Computed values

With r2SCAN, we obtain for LaPdCu2Ga2 in Cmmm a volume of 17.3 Å³ per atom.
With OFR2, we obtain for orthorhombic Ti3Sn (under biaxial strain of -1.5% in the (001) plane) a volume of 17.2 Å³ per atom.
Calculations on CrPt2Al4 in R-3m with r2SCAN yield a volume of 15.3 Å³ per atom.
Calculations on Ni3Si (trinickel silicide) in P63/mmc with r2SCAN yield a volume of 10.4 Å³ per atom.
With PBEsol, we obtain for Sc5SiSeS3 in Cm (under biaxial strain of -1.2% in the (010) plane) a volume of 17.7 Å³ per atom.
With r2SCAN, we obtain for HoCu4In in F-43m a volume of 15.2 Å³ per atom.
With PBEsol, we obtain for TiMoGe4 in Cmmm a volume of 15.2 Å³ per atom.
With PET-OMat-S (machine-learned potential), we obtain for Pd20AgAu3 in I4/mmm a volume of 15.7 Å³ per atom.
Calculations on HgS in R3m with PBEsol yield a volume of 25.5 Å³ per atom. In the lab, HgS (F-43m) shows a volume of 25.05 Å³/atom (diffraction).
With PET-OMat-S (machine-learned potential), we obtain for Rb3RhH6 in Fm-3m a volume of 17.0 Å³ per atom.
With r2SCAN, we obtain for SbBP2 in P3m1 a volume of 19.7 Å³ per atom.
With revPBE+D3, we obtain for LaCu2 in P6/mmm a volume of 19.4 Å³ per atom. As measured, it has a volume of 20.81 Å³/atom (diffraction).
With r2SCAN+U, we obtain for TlFePaO5 in P-1 a volume of 16.0 Å³ per atom.
Calculations on In2Nb6P3S6 in P-62m with r2SCAN yield a volume of 19.4 Å³ per atom.
With PBEsol, we obtain for Mg3VNi4 in R-3m (-0.8% axial strain in the [11-20] direction) a volume of 13.1 Å³ per atom.
With r2SCAN, we obtain for CrNbN in P4/nmm a volume of 11.3 Å³ per atom. In experiments on it, the volume is 11.36 Å³/atom (diffraction).
With r2SCAN, we obtain for CaAl2C2 in P-3m1 a volume of 13.0 Å³ per atom.
Calculations on Pb(SeH)I in P63mc with r2SCAN+rVV10 yield a volume of 30.8 Å³ per atom.
Calculations on Fe2O3 (iron sesquioxide) in C2/m with r2SCAN+U yield a volume of 11.3 Å³ per atom. Measurements on Fe2O3 (R-3c) find a volume of 10.06 Å³/atom (diffraction).
Calculations on BiGaO3 in Cm (under biaxial strain of +2% in the (001) plane) with HSE06 yield a volume of 13.5 Å³ per atom.
Calculations on SrCuMg30O32 in P4/mmm with r2SCAN yield a volume of 9.6 Å³ per atom.
Calculations on In2PAs in Pmn21 with HSE06 yield a volume of 27.0 Å³ per atom.
Calculations on Ag3FeF8 in P1 with r2SCAN yield a volume of 16.4 Å³ per atom.
Calculations on Al2IrO6 in C2 with r2SCAN yield a volume of 9.4 Å³ per atom.
With r2SCAN+rVV10, we obtain for Tl3La2NpTe6 in C2/m a volume of 36.8 Å³ per atom.
With r2SCAN, we obtain for ScAgSe2 in P3m1 a volume of 23.9 Å³ per atom.
Calculations on C12H12AgNO3S in P21 with r2SCAN+rVV10 yield a volume of 9.7 Å³ per atom.
With PET-MAD-S 1.6 (machine-learned potential), we obtain for AlB4N5 in I-4 a volume of 6.7 Å³ per atom.
Calculations on C2H5Cl in P21/c with r2SCAN+rVV10 yield a volume of 10.0 Å³ per atom. Measurements on it find a volume of 11.05 Å³/atom (120 K, diffraction).
With r2SCAN, we obtain for K4V(CN)6 in P21/c a volume of 19.2 Å³ per atom.
With PBEsol, we obtain for Co7Al in Fm-3m (+1.5% axial strain in the [001] direction) a volume of 10.7 Å³ per atom.
Calculations on Cs3NaW2O8 in P-3m1 with r2SCAN yield a volume of 20.7 Å³ per atom.